Computed values

- KC2N3 (R3, #146): r2SCAN+rVV10 volume per atom 12.7 A^3/atom; vs measured: KC2N3 (P21/c): volume 17.37 Å³/atom (diffraction)
- Li8CuO4(O2)3 (P4/mmm, #123): DFT (PBE) volume per atom 11.3 A^3/atom
- CdAs2 (I4122, #98), biaxially strained by -2.4% in the (001) plane: RPBE volume per atom 26.6 A^3/atom
- Li4FeCr3O8 (P-4m2, #115): r2SCAN+U volume per atom 8.6 A^3/atom
- TiCl2 (Fm-3m, #225): DFT-LDA volume per atom 18.3 A^3/atom
- RhOF (Pmmn, #59): r2SCAN+D4 volume per atom 11.5 A^3/atom
- Ba2NH (R-3m): DFT (PBEsol) volume per atom 23.2 A^3/atom; vs measured: volume 23.97 Å³/atom (293 K, diffraction)
- ZrBeP (P63/mmc, #194), non-spin-polarized: r2SCAN meta-GGA volume per atom 13.7 A^3/atom